DFT results

[DFT-r2SCAN] CaAu₅ in F-43m: ΔE_hull = 1 meV/atom, cohesive energy per atom = 3.64 eV/atom, Fermi-level density of states = 0.25 per eV per atom, Sommerfeld parameter γ from the bare DOS at EF = 3.48 mJ/(mol K²), theoretical density = 14.38 g cm⁻³, energy of formation including the spin-orbit interaction = -0.443 eV/atom
[DFT-r2SCAN] Ce₃Ir₂Cu₂Si₄ in Immm: ΔE_hull = 0.0 meV/atom, cohesive energy per atom = 5.66 eV/atom, Fermi-level density of states = 0.74 per eV per atom, Sommerfeld parameter γ from the bare DOS at EF = 19.2 mJ/(mol K²), theoretical density = 8.48 g cm⁻³, energy of formation including the spin-orbit interaction = -0.869 eV/atom
[DFT-r2SCAN] LaCu₄Au in F-43m: ΔE_hull = 46 meV/atom, cohesive energy per atom = 4.09 eV/atom, Fermi-level density of states = 0.40 per eV per atom, Sommerfeld parameter γ from the bare DOS at EF = 5.70 mJ/(mol K²), theoretical density = 10.33 g cm⁻³, energy of formation including the spin-orbit interaction = -0.270 eV/atom
[DFT-r2SCAN] MnRuRhZn in F-43m: ΔE_hull = 63 meV/atom, cohesive energy per atom = 4.35 eV/atom, Fermi-level density of states = 0.56 per eV per atom, Sommerfeld parameter γ from the bare DOS at EF = 5.24 mJ/(mol K²), theoretical density = 10.15 g cm⁻³
[DFT-r2SCAN] La₃Pd₂Si₃ in Cmcm: ΔE_hull = 8 meV/atom, cohesive energy per atom = 5.19 eV/atom, Fermi-level density of states = 0.49 per eV per atom, Sommerfeld parameter γ from the bare DOS at EF = 9.20 mJ/(mol K²), theoretical density = 6.32 g cm⁻³
[DFT-r2SCAN] FePd₅Ga₂ in Pbam: ΔE_hull = 52 meV/atom, cohesive energy per atom = 4.32 eV/atom, Fermi-level density of states = 0.38 per eV per atom, Sommerfeld parameter γ from the bare DOS at EF = 7.28 mJ/(mol K²), theoretical density = 10.47 g cm⁻³
[DFT-r2SCAN] Li₃PrBi₂ in P-3m1 (remark: 4f levels left out): ΔE_hull = 0.0 meV/atom, Fermi-level density of states = 0.03 per eV per atom, Sommerfeld parameter γ from the bare DOS at EF = 0.36 mJ/(mol K²), theoretical density = 6.68 g cm⁻³, energy of formation including the spin-orbit interaction = -0.825 eV/atom
[DFT-r2SCAN] LaNi2RuGa4 in R-3m: ΔE_hull = 67 meV/atom, cohesive energy per atom = 4.35 eV/atom, Fermi-level density of states = 0.48 per eV per atom, Sommerfeld parameter γ from the bare DOS at EF = 9.12 mJ/(mol K²), theoretical density = 7.97 g cm⁻³
[DFT-r2SCAN] La₂Ni₂In in Pbam: ΔE_hull = 0.0 meV/atom, cohesive energy per atom = 4.36 eV/atom, Fermi-level density of states = 0.61 per eV per atom, Sommerfeld parameter γ from the bare DOS at EF = 7.20 mJ/(mol K²), theoretical density = 7.41 g cm⁻³ [measured: La2Ni2In (P4/mbm): Sommerfeld coefficient 13 mJ/(mol K²) (from 1 to 4 K, from the heat capacity, on single crystals)]
[DFT-r2SCAN] TaRh₂Zn in I4/mmm: ΔE_hull = 48 meV/atom, cohesive energy per atom = 5.68 eV/atom, Fermi-level density of states = 0.68 per eV per atom, Sommerfeld parameter γ from the bare DOS at EF = 6.44 mJ/(mol K²), theoretical density = 12.87 g cm⁻³, energy of formation including the spin-orbit interaction = -0.610 eV/atom
[DFT-r2SCAN] Ba₇RhAu₃ in Cm: ΔE_hull = 57 meV/atom, cohesive energy per atom = 3.20 eV/atom, Fermi-level density of states = 0.65 per eV per atom, Sommerfeld parameter γ from the bare DOS at EF = 16.8 mJ/(mol K²), theoretical density = 6.20 g cm⁻³, energy of formation including the spin-orbit interaction = -0.469 eV/atom
[DFT-r2SCAN] La₂Cu₄AlGe₃ in P-4m2: ΔE_hull = 23 meV/atom, cohesive energy per atom = 4.44 eV/atom, Fermi-level density of states = 0.37 per eV per atom, Sommerfeld parameter γ from the bare DOS at EF = 8.7 mJ/(mol K²), theoretical density = 7.14 g cm⁻³
[DFT-r2SCAN] Ca₂InGe in P2₁/m: ΔE_hull = 30 meV/atom, cohesive energy per atom = 3.26 eV/atom, Fermi-level density of states = 0.38 per eV per atom, Sommerfeld parameter γ from the bare DOS at EF = 3.56 mJ/(mol K²), theoretical density = 3.98 g cm⁻³
[DFT-r2SCAN] Zr2Mn4Fe3C3 in C2/c: ΔE_hull = 131 meV/atom, cohesive energy per atom = 5.33 eV/atom, Fermi-level density of states = 0.38 per eV per atom, Sommerfeld parameter γ from the bare DOS at EF = 10.7 mJ/(mol K²), theoretical density = 7.06 g cm⁻³
[r²SCAN+U] PbCuHgO4 in Imma: ΔE_hull = 34 meV/atom, Fermi-level density of states = 0.013 per eV per atom, Sommerfeld parameter γ from the bare DOS at EF = 0.21 mJ/(mol K²), theoretical density = 9.22 g cm⁻³, energy of formation including the spin-orbit interaction = -0.754 eV/atom
[DFT-r2SCAN] La2Co2Ga2C in C2/m: ΔE_hull = 14 meV/atom, cohesive energy per atom = 4.82 eV/atom, Fermi-level density of states = 0.46 per eV per atom, Sommerfeld parameter γ from the bare DOS at EF = 7.56 mJ/(mol K²), theoretical density = 6.92 g cm⁻³
[DFT-r2SCAN] BaNbTeO₆ in P-31c: ΔE_hull = 130 meV/atom, cohesive energy per atom = 5.37 eV/atom, Fermi-level density of states = 0.24 per eV per atom, Sommerfeld parameter γ from the bare DOS at EF = 5.04 mJ/(mol K²), theoretical density = 5.20 g cm⁻³, energy of formation including the spin-orbit interaction = -2.276 eV/atom
[DFT-r2SCAN] YPt₂ZnGa₂ in P-3m1: ΔE_hull = 43 meV/atom, cohesive energy per atom = 4.64 eV/atom, Fermi-level density of states = 0.38 per eV per atom, Sommerfeld parameter γ from the bare DOS at EF = 5.46 mJ/(mol K²), theoretical density = 10.76 g cm⁻³, energy of formation including the spin-orbit interaction = -0.851 eV/atom
[DFT-r2SCAN] PdSnSe in P2₁3: ΔE_hull = 10 meV/atom, cohesive energy per atom = 3.81 eV/atom, Fermi-level density of states = 0.12 per eV per atom, Sommerfeld parameter γ from the bare DOS at EF = 0.84 mJ/(mol K²), theoretical density = 7.96 g cm⁻³, energy of formation including the spin-orbit interaction = -0.506 eV/atom
[DFT-r2SCAN] La₂Cu₄AuSi₃ in P-4m2: ΔE_hull = 70 meV/atom, cohesive energy per atom = 4.61 eV/atom, Fermi-level density of states = 0.36 per eV per atom, Sommerfeld parameter γ from the bare DOS at EF = 8.5 mJ/(mol K²), theoretical density = 7.64 g cm⁻³, energy of formation including the spin-orbit interaction = -0.528 eV/atom
[DFT-r2SCAN] Zr₄Mo₂Sn₃C₃ in C2/c: ΔE_hull = 76 meV/atom, cohesive energy per atom = 6.12 eV/atom, Fermi-level density of states = 0.52 per eV per atom, Sommerfeld parameter γ from the bare DOS at EF = 14.6 mJ/(mol K²), theoretical density = 7.84 g cm⁻³, energy of formation including the spin-orbit interaction = -0.570 eV/atom
[DFT-r2SCAN] Fe3Pd12Zn in P4/mmm: ΔE_hull = 17 meV/atom, cohesive energy per atom = 4.24 eV/atom, Fermi-level density of states = 0.62 per eV per atom, Sommerfeld parameter γ from the bare DOS at EF = 23.4 mJ/(mol K²), theoretical density = 10.87 g cm⁻³
[DFT-r2SCAN] Cs₅Ac₂F₁₂ in C2/m: ΔE_hull = 76 meV/atom, cohesive energy per atom = 4.50 eV/atom, Fermi-level density of states = 0.64 per eV per atom, Sommerfeld parameter γ from the bare DOS at EF = 28.7 mJ/(mol K²), theoretical density = 4.76 g cm⁻³, energy of formation including the spin-orbit interaction = -3.396 eV/atom
[DFT-r2SCAN] Zr₂SnSb₂ in P4/mbm: ΔE_hull = 102 meV/atom, cohesive energy per atom = 4.50 eV/atom, Fermi-level density of states = 0.50 per eV per atom, Sommerfeld parameter γ from the bare DOS at EF = 5.90 mJ/(mol K²), theoretical density = 7.52 g cm⁻³, energy of formation including the spin-orbit interaction = -0.555 eV/atom